Computed values

Calculations on AuCuS (space group Cmcm) with PBEsol yield a formation enthalpy of -0.08 eV per atom.
Calculations on LaCrAsO (space group P4/nmm) with r²SCAN yield a bulk elastic modulus of 78 GPa.
Calculations on V_Cl in PrErH₂Cl₄ (space group P6̄m2) (2h position, fractional coordinates 1/3, 2/3, 0.37, decomposition products as atomic reservoirs) with r2SCAN+rVV10 with HSE06 band edges (remark: further charges may be stable) yield a defect formation energy E^f for a mid-gap Fermi level of 0.50 eV.
Calculations on Sc15C19 (space group P4/mnc) with r²SCAN yield an elongation of the Wulff shape of 1.28, a Wulff shape flatness of 1, a Wulff area fraction of the main facet family of 36 %, a Wulff-averaged surface energy of 1.646 J/m², a 5 nm particle formation energy of -0.401 eV per atom and a particle sphericity from the Wulff construction of 0.93.
Calculations on Na3B7O12 (space group P-1) with r²SCAN yield a bulk elastic modulus of 40 GPa.
Calculations on B₃Se₂S (space group C2/m) with HSE06 yield a magnetic moment of 0.00 Bohr magnetons per atom.
With r²SCAN, we obtain for W₄Cr₃ (space group P6/mmm) a formation enthalpy of 0.21 eV per atom.
Calculations on Mo₂Co₃ (space group R3̄m) (using the Fe₂Co₃ cell parameters) with r²SCAN yield a magnetic moment of 1.05 Bohr magnetons per atom.
Calculations on BaSrCaMgSi₂O₈ (space group P3m1) with r²SCAN yield an average Bader volume per Ba atom of 22.4 Å3, an average Bader volume per Sr atom of 15.4 Å3, an average Bader volume per Ca atom of 12.4 Å3, an average Bader volume per Mg atom of 4.4 Å3, an average Bader volume per Si atom of 2.8 Å3 and an average Bader volume per O atom of 14.8 Å3.
With r²SCAN, we obtain for AgCrSe2 (space group P63/mmc) a magnetic moment of 0.00 Bohr magnetons per atom. In the lab, AgCrSe2 (hexagonal delafossite-type, polar R3m) shows a saturation moment per atom of 0.7 μB (single crystal, in a saturating field, pulsed-field magnetization).
Calculations on the cubic LaPb₃(100)/orthorhombic Cs₂S₃(010) interface with r2SCAN+rVV10 (remark: this method failed a lab check: work of separation) yield a W_sep of 0.69 J/m².
With r2SCAN+D3(BJ), we obtain for GeSn₂S₃Se₃ (space group R3) (remark: without LO-TO splitting) a highest-frequency Γ mode without LO–TO splitting of 334 cm-1.
Calculations on BaCrTeO6 (space group C2) (at 600 K) with r²SCAN yield a lattice thermal conductivity κL in the a direction of 2.2 W/(m K), a lattice thermal conductivity κl in the b direction of 2.2 W/(m K) and a c-axis lattice thermal conductivity of 1.2 W/(m K).
Calculations on Ba2TaO4 (space group I4/mmm) with r²SCAN yield a reflection dip wavelength λ_dip of 550 nm and a R at the reflectance dip of 4 %.
With TASK, we obtain for CoCu₅ (space group P4/mmm) (under uniaxial strain of +1.5% in the [001] direction) a D(E) averaged from about 0.2 eV below to about 0.2 eV above EF of 0.401 states/eV per atom and a DOS spin polarization near EF of -40.34 %.
With HSE06, we obtain for Ti₃IBr₇ (space group P1) a theoretical minimum vertical gap between the valence and conduction bands of 1.48 eV and a theoretical SOC-corrected band gap of 1.47 eV.